First-principles data

## In2Al2PSb3 (space group Pm), Sb-site Ge (site 1 of 3), 1 out of 12
r2SCAN meta-GGA results
lattice parameter a: 7.497 Å
b lattice parameter: 4.322 Å
c-axis length: 7.622 Å
average distance from the dopant site to its 4 nearest neighbors: 2.558 Å
change in average atomic volume: -1.625 %

## Cu3PSe4 (space group P-43m)
r2SCAN meta-GGA results
lattice parameter a: 5.476 Å
density ρ: 5.436 g/cm^3
average nearest-neighbor distance ⟨d_NN⟩: 2.350 Å

## HfTiMoPt (space group P4mm)
r2SCAN meta-GGA results
lattice parameter a: 3.258 Å
c-axis length: 6.348 Å
density ρ: 12.75 g/cm^3
average nearest-neighbor distance ⟨d_NN⟩: 2.766 Å

## Cd4SnSiO8 (space group P2/m), at 4.5 GPa
r2SCAN meta-GGA results
lattice parameter a: 5.522 Å
b lattice parameter: 3.048 Å
c-axis length: 9.650 Å
density ρ: 7.409 g/cm^3
average nearest-neighbor distance ⟨d_NN⟩: 2.022 Å
minimum first-shell distance around Sn: 2.047 Å

## hexagonal Mn5Si3 (space group P6_3/mcm)
vdW-DF3-opt2 results
lattice parameter a: 6.732 Å
c-axis length: 4.601 Å
lab value: a = 6.898, c = 4.802 Å (hexagonal D8_8)

## C2H10N2OS3W (space group P2_1/c)
HSE06+D3 results
lattice parameter a: 8.885 Å
b lattice parameter: 10.59 Å
c-axis length: 12.86 Å
density ρ: 2.704 g/cm^3
average nearest-neighbor distance ⟨d_NN⟩: 1.308 Å
angle between the a and c axes of the conventional cell: 133.4 degrees
lab value: a = 8.819 Å (single crystal, 293 K, single-crystal diffraction, on the paper's own axes)

## Y2Hf2Ir3 (space group R-3m)
r2SCAN meta-GGA results
lattice parameter a: 4.586 Å
c-axis length: 24.05 Å
density ρ: 12.64 g/cm^3
average nearest-neighbor distance ⟨d_NN⟩: 2.815 Å

## Os2Si3 (space group Pbcn)
r2SCAN+D3 results
lattice parameter a: 11.139 Å
b lattice parameter: 8.934 Å
c-axis length: 5.569 Å
lab value: a = 11.094, b = 8.927, c = 5.551 Å (diffraction, on the paper's own axes)

## corundum-type Ti2O3 (space group R-3c)
HSEsol results
lattice parameter a: 5.135 Å
c-axis length: 13.427 Å
lab value: a = 5.155, c = 13.61 Å (corundum)

## LiSrP (space group P-6m2)
r2SCAN meta-GGA results
lattice parameter a: 4.284 Å
c-axis length: 4.249 Å

## A15 Nb3Sn (space group Pm-3n)
r2SCAN0 results
lattice parameter a: 5.278 Å
lab value: a = 5.289 Å (beta-W type, polycrystal, X-ray diffraction)

## europium iron garnet (Eu3Fe5O12)
DFT (PBE) results
lattice parameter a: 12.535 Å
lab value: a = 12.498 Å (garnet)

## TiPdGe (space group P-62m), [0001] axis strained uniaxially by +2.4%
r2SCAN meta-GGA results
lattice parameter a: 6.538 Å
c-axis length: 3.805 Å
density ρ: 8.025 g/cm^3
average nearest-neighbor distance ⟨d_NN⟩: 2.556 Å
minimum first-shell distance around Ti: 2.713 Å
distance from Ti to its farthest first-shell neighbor: 3.041 Å
lab value: unstrained TiPdGe (P-62m): a = 6.603, c = 3.7 Å (X-ray diffraction)

## AuInSn (space group Pmn2_1)
r2SCAN meta-GGA results
lattice parameter a: 3.425 Å
b lattice parameter: 6.604 Å
c-axis length: 6.539 Å
density ρ: 9.666 g/cm^3
average nearest-neighbor distance ⟨d_NN⟩: 2.779 Å

## α-BeBr2
r2SCAN+D3(BJ) results
lattice parameter a: 5.512 Å
b lattice parameter: 10.40 Å
c-axis length: 5.526 Å
density ρ: 3.540 g/cm^3
average nearest-neighbor distance ⟨d_NN⟩: 2.189 Å
lab value: a = 5.569, b = 10.405, c = 5.543 Å (diffraction, on the paper's own axes), density 3.465 g/cm³ (orthorhombic, 298 K)

## CuZnAs (space group P63mc)
r2SCAN meta-GGA results
lattice parameter a: 4.145 Å
c-axis length: 7.151 Å
density ρ: 6.364 g/cm^3
average nearest-neighbor distance ⟨d_NN⟩: 2.417 Å

## SmRu3B2 (space group P6/mmm)
DFT (PBEsol) results
lattice parameter a: 5.517 Å
c-axis length: 2.946 Å
lab value: a = 5.536, c = 2.997 Å (diffraction)

## Ge2C (space group I-4m2)
r2SCAN meta-GGA results
lattice parameter a: 3.479 Å
c-axis length: 14.93 Å
density ρ: 5.783 g/cm^3
average nearest-neighbor distance ⟨d_NN⟩: 2.097 Å

## Zr3S3Se2Te (space group P3m1)
r2SCAN+D3(BJ) results
lattice parameter a: 3.750 Å
c-axis length: 18.39 Å
density ρ: 4.860 g/cm^3
average nearest-neighbor distance ⟨d_NN⟩: 2.641 Å
minimum first-shell distance around Se: 2.654 Å
distance from Se to its farthest first-shell neighbor: 2.700 Å

## AcOCl (space group P4/nmm)
r2SCAN meta-GGA results
lattice parameter a: 4.258 Å
c-axis length: 7.141 Å
density ρ: 7.144 g/cm^3
average nearest-neighbor distance ⟨d_NN⟩: 2.734 Å
average distance from Cl to its 18 nearest neighbors: 3.618 Å
lab value: a = 4.25, c = 7.08 Å (PbFCl type), density 7.23 g/cm³ (tetragonal)

## B2 YAg
DFT (PBE) results
lattice parameter a: 3.644 Å
lab value: a = 3.619 Å (300 K)

## Zr3Nb4N7 (space group Cm)
r2SCAN meta-GGA results
lattice parameter a: 10.53 Å
b lattice parameter: 3.166 Å
c-axis length: 9.589 Å

## CaNi4Ga8 (space group C2/m), Ni-site Al, 1 out of 8
r2SCAN meta-GGA results
lattice parameter a: 9.988 Å
b lattice parameter: 8.604 Å
c-axis length: 5.132 Å
average distance from the dopant site to its 10 nearest neighbors: 2.625 Å
change in average atomic volume: 2.529 %

## La2Ni4CuSi3 (space group P-4m2), -1.5% biaxial strain in the (110) plane
r2SCAN meta-GGA results
lattice parameter a: 4.132 Å
c-axis length: 9.348 Å
density ρ: 6.877 g/cm^3
average nearest-neighbor distance ⟨d_NN⟩: 2.502 Å
minimum first-shell distance around Cu: 2.389 Å
distance from Cu to its farthest first-shell neighbor: 2.389 Å

## LaPdAl11 (space group P-1)
r2SCAN meta-GGA results
lattice parameter a: 5.227 Å
b lattice parameter: 6.886 Å
c-axis length: 7.213 Å

## NbPt (space group Pmma), [001] axis strained uniaxially by -0.8%
r2SCAN meta-GGA results
lattice parameter a: 4.636 Å
b lattice parameter: 2.794 Å
c-axis length: 4.992 Å
density ρ: 14.79 g/cm^3
average nearest-neighbor distance ⟨d_NN⟩: 2.794 Å
minimum first-shell distance around Pt: 2.794 Å

## La5Ag3 (space group P4/mmm)
r2SCAN meta-GGA results
lattice parameter a: 3.845 Å
c-axis length: 16.19 Å

## Ni2GaS3 (space group Cm)
r2SCAN meta-GGA results
lattice parameter a: 6.214 Å
b lattice parameter: 10.73 Å
c-axis length: 6.155 Å
density ρ: 4.778 g/cm^3
average nearest-neighbor distance ⟨d_NN⟩: 2.178 Å
angle between the a and c axes of the conventional cell: 106.3 degrees

## Ac2GeI2 (space group R-3m), Sn substituting for Ge, 1 in 7
rev-vdW-DF2 results
lattice parameter a: 4.657 Å
c-axis length: 32.88 Å
average distance from the dopant site to its 6 nearest neighbors: 3.287 Å
change in average atomic volume: 0.913 %

## orthorhombic LaFeO3 (space group Pnma), Ba substituting for La, 1 in 8
r2SCAN meta-GGA results
lattice parameter a: 5.564 Å
b lattice parameter: 7.868 Å
c-axis length: 5.577 Å
average distance from the dopant site to its 12 nearest neighbors: 2.885 Å
change in average atomic volume: -0.696 %

## ZrCo5 (space group F-43m), -1.2% uniaxial strain along [111]
DFT (PBEsol) results
lattice parameter a: 6.609 Å
density ρ: 8.879 g/cm^3
average nearest-neighbor distance ⟨d_NN⟩: 2.445 Å
minimum first-shell distance around Zr: 2.730 Å
distance from Zr to its farthest first-shell neighbor: 2.868 Å
average Poisson strain: 0.383 %

## monoclinic TlGaSe2 (space group C2/c)
DFT (PBEsol) results
lattice parameter a: 10.746 Å
b lattice parameter: 10.730 Å
c-axis length: 15.526 Å
unit-cell angle β: 100.42 degrees
lab value: a = 10.772, b = 10.771, c = 15.636 Å (monoclinic layered, literature crystal structure, on the paper's own axes)